hcp copper by BLYP (remark: without LO-TO splitting) -> top zone-centre optical mode 208 cm⁻¹
AgSO4·H2O (P-1, no. 2) by DFT (r2SCAN) (remark: without LO-TO splitting) -> top zone-centre optical mode 3367 cm⁻¹
In4AlGaP2As4 (Cm, no. 8), +0.75% biaxial strain parallel to (001) by DFT (PBEsol) (remark: without LO-TO splitting) -> top zone-centre optical mode 344 cm⁻¹
zirconium monogermanide (Fm-3m, no. 225) by DFT (r2SCAN) (remark: without LO-TO splitting) -> top zone-centre optical mode 244 cm⁻¹
ScAgS2 (P3m1, no. 156) by hybrid DFT (HSE06) (remark: without LO-TO splitting) -> top zone-centre optical mode 358 cm⁻¹
ZrTiFe2 (P4/mmm, no. 123) by PET-OMat-S (machine-learned potential) (remark: without LO-TO splitting) -> top zone-centre optical mode 327 cm⁻¹
Hg4CdTe5 (I-4m2) by DFT (PBEsol) (remark: without LO-TO splitting) -> top zone-centre optical mode 146 cm⁻¹ [lab value: Hg0.8Cd0.2Te (alloy, F-43m): highest zone-centre phonon 151.5 cm⁻¹ (film, 300 K, far-infrared reflectivity)]
alpha-dilanthanum trisulfide by r²SCAN+rVV10 (remark: without LO-TO splitting) -> top zone-centre optical mode 312 cm⁻¹
Cd3Hg3S2Se4 (P3m1, no. 156) by DFT (PBEsol) (remark: without LO-TO splitting) -> top zone-centre optical mode 270 cm⁻¹
HfVTi2N4 (Cmmm) by DFT (PBEsol) (remark: without LO-TO splitting) -> top zone-centre optical mode 626 cm⁻¹
InAl3P3Bi (P3m1), at 3 GPa by PET-MAD-S 1.6 (machine-learned potential) (remark: without LO-TO splitting) -> top zone-centre optical mode 464 cm⁻¹
Ti4Pt4In2BiSb (I-4), +4.5% uniaxial strain along [110] by DFT (r2SCAN) (remark: without LO-TO splitting) -> top zone-centre optical mode 255 cm⁻¹